With r²SCAN, we obtain for Ti4ZnBi (Cmmm, orthorhombic) an absolute value of the spin moment μS at the Ti site (SOC included) of 0.64 μ_B.
Calculations on Cd2OTe (I-42d, tetragonal) with r2SCAN+rVV10 (remark: doubtful: the gap is so narrow that the bands may be crossed or inverted) yield a calculated min. direct gap of 0.189 eV.
With DFT-LDA, we obtain for a (100)-oriented Cu5Zn2Al surface (I4/mmm, tetragonal) (film thickness 7.4 Å) a WF of 4.31 eV.
With r²SCAN, we obtain for a (11-1)-oriented baddeleyite-type hafnium oxide surface (terminated by O over O and O, from the bulk band edges) a VBM depth below vacuum of 7.21 eV.
With r²SCAN, we obtain for CuBe2B (Pnma, orthorhombic) an atomic volume of 8.3 Å³ per atom.
Calculations on Ca2RuPtSn4 (Amm2, orthorhombic) with r²SCAN yield a heat of formation of -0.62 eV/atom.
Calculations on Cd2SnGeP4 (I-4, tetragonal) with optB88-vdW yield a conduction-band effective mass of 0.06 m0.
Calculations on the β-Ga1.25Al0.75O3–β-Ga1.75Al0.25O3 heterointerface, coherently strained to (001)-oriented β-Ga2O3 with a dielectric-dependent hybrid with spin–orbit coupling (remark: this method failed a lab check: barrier for holes) yield an Ev(β-Ga1.25Al0.75O3) - Ev(β-Ga1.75Al0.25O3) of -0.045 eV.
With GGA-PBEsol, we obtain for ZrCrAs (Pnma, orthorhombic) a transverse elastic wave velocity in the polycrystal of 3.371 km/s and a θD^el of 444.8 K.
With r²SCAN, we obtain for CaNa2I4 (C2/m, monoclinic) (remark: doubtful) a conduction-band effective mass of 0.84 m0.
Calculations on CrPaRuO6 (P-31c, trigonal) with r2SCAN+U yield a chromium site moment of 2.34 μ_B and a ruthenium site moment of -1.08 μ_B.
With r2SCAN with spin–orbit coupling, we obtain for electrons in strontium metavanadate (C2/c, monoclinic) a Seebeck coefficient at 900 K and a carrier concentration of 1e+18 cm⁻³ of -840 uV/K, a Seebeck coefficient at 900 K and a carrier concentration of 1e+19 cm⁻³ of -642 uV/K, a Seebeck coefficient at 900 K and a carrier concentration of 1e+20 cm⁻³ of -443 uV/K and a Seebeck coefficient at 900 K and a carrier concentration of 1e+21 cm⁻³ of -246 uV/K.
Calculations on electrons in Lu3AlO6 (R-3, rhombohedral) with HSE06 with spin–orbit coupling yield a Seebeck coefficient at 900 K and a carrier concentration of 1e+18 cm⁻³ of -521 uV/K, a Seebeck coefficient at 900 K and a carrier concentration of 1e+19 cm⁻³ of -325 uV/K and a Seebeck coefficient at 900 K and a carrier concentration of 1e+20 cm⁻³ of -147 uV/K.
Calculations on Y8Cu7MgO20 (P1) with HSE yield a calculated minimum direct band gap of 3.19 eV.
With GGA-PBEsol, we obtain for FePt2Cu (P4/mmm) an electronic mean free path λ at T = 300 K weighted by contribution to the current of 14 nm and a magnitude of the current spin polarization of 0.0 %.
Calculations on AuCrTe4 (P2/m, monoclinic) with r2SCAN+rVV10 yield a dω/dP of the highest-frequency phonon of 5.1 cm-1/GPa, a mode Grüneisen parameter γ(ω_max) of 0.72, a lowest mode Grüneisen parameter γi, excluding modes below 50 cm-1 of -0.2 and an incompressibility of 34 GPa.
With r2SCAN+rVV10 shifted to the HSE06 gap, we obtain for Cs2SnP2Se6 (P2_1/c, monoclinic) a n (E ∥ b, λ = 589 nm) of 2.49, a refractive index at 35° from [001] at a wavelength of 589 nm of 2.49 and a RI at 589 nm (vibration direction 39° from a) of 2.78.
With HSE, we obtain for K2LiSbS4 (I-42m) a calculated minimum direct band gap of 3.53 eV, a calculated band gap with SOC of 3.48 eV and a calculated minimum direct band gap with spin-orbit coupling of 3.52 eV.
With r²SCAN, we obtain for B2 CaCd (Pm-3m) an average Bader charge of Ca of 1.31 e and an average Bader charge of Cd of -1.31 e.
Calculations on the (110) surface of ScCoNiSn (F-43m) with r²SCAN yield a hydrogen adsorption energy calculated with the r²SCAN functional of -1.014 eV, a *CO adsorption energy ΔE from r2SCAN of -2.17 eV and an atomic hydrogen adsorption energy minus CO adsorption energy from the r²SCAN meta-GGA of 1.15 eV.
With HSE, we obtain for Al on Sn's site in Cu2ZnSnSe4 (I-42m) a transition level ε(0/−) measured from the VBM of 0.05 eV and a transition level ε(0/−) measured down from the CBM of 0.56 eV.
Calculations on Ba2ScAg3Sb4 (P-4m2, tetragonal) with r2SCAN+rVV10 yield a product of resistivity and electron mean free path along the least favourable axis of 141 ×10⁻¹⁶ Ω m² and a transport spin polarization Pt of -20 %.
Calculations on NiAs-type nickel bismuthide with r²SCAN yield a modulus of rigidity (G) of 42 GPa and a Young's modulus of elasticity of 110 GPa.
Calculations on CeB2O4Cl (P-1) with r2SCAN+U yield an average on-site IFC (Ce) of 157 N/m, an average on-site IFC (B) of 649 N/m, an average on-site IFC (O) of 406 N/m and an average on-site IFC (Cl) of 57 N/m.
With r2SCAN+rVV10, we obtain for KNaPaBr6 (P-31c) a splitting between the top valence band and the next same-spin band of 0.00 eV and an absolute energy difference between the majority- and minority-spin VBMs of 2.43 eV.
Calculations on In2SnGeGa2Se6 (Amm2) with HSE yield a density of states N(E) averaged over approximately EF ± 0.4 eV of 0.303 states/eV per atom.
Calculations on C5H4O4N2 (P2_1, monoclinic) with r2SCAN+rVV10 yield a splitting of the top two valence bands of 0.03 eV.
Calculations on LiCrAs2O7 (C2, monoclinic) with r2SCAN+U yield a nearest-neighbour As–O distance of 1.65 Å, a nearest-neighbour Cr–O distance of 1.95 Å and a nearest-neighbour Li–O distance of 2.03 Å.
With r2SCAN+U, we obtain for VP2O7 (P21/c) an atomic volume of 12.8 Å³ per atom. When VP2O7 (P21) is measured, the volume is 12.38 Å³/atom (diffraction).
Calculations on sulfur trioxide (P2_1/c, monoclinic) with r2SCAN+D3(BJ) yield a frequency of the lowest Γ-point optical mode (negative values denote imaginary frequencies) of 47.53 cm⁻¹.
Calculations on substitutional F on the S site in AgCuCdSiS4 (I-4, tetragonal) with r2SCAN with HSE06 band edges yield a transition level ε(+/0) measured from the VBM of 1.79 eV, a transition level ε(+/0) measured down from the CBM of 0.33 eV, a transition level ε(0/−) measured from the VBM of 1.94 eV and a transition level ε(0/−) measured down from the CBM of 0.18 eV.
With r2SCAN+rVV10, we obtain for Im-3m Li(110) on Pnma Pd3B(010), fit 3 a work of interfacial separation of 2.79 J m-2, a minimum distance across the interface d_min of 2.41 Å and a ΔΦ (Li relative to Pd3B) of -1.06 eV.